DFT results

TaRe (P4/nmm, tetragonal) / DFT (PBEsol) / cell volume per atom: 16.0 Å³/atom
Cr3Si-type Nb₃Rh / PET-OMat-S (machine-learned potential) / cell volume per atom: 17.3 Å³/atom [measured: volume = 16.73 Å³/atom (diffraction)]
NbW (Cmme, orthorhombic) / vdW-DF / cell volume per atom: 17.5 Å³/atom
NaPbF3 (R3c) / DFT (PBEsol) / cell volume per atom: 16.2 Å³/atom
rock-salt ZrN (Fm-3m) / DFT (PBEsol) / cell volume per atom: 11.8 Å³/atom [measured: volume = 11.99 Å³/atom (diffraction)]
GaZrSe (I4/mmm, tetragonal) / r²SCAN+rVV10 / cell volume per atom: 19.0 Å³/atom
Hf₂ZrNbN₄ (I4̄m2, tetragonal) / SevenNet-l3i5 (machine-learned potential) / cell volume per atom: 11.7 Å³/atom
Ba₃PdBr₄ (I4/mcm, tetragonal) / r²SCAN+rVV10 / cell volume per atom: 32.1 Å³/atom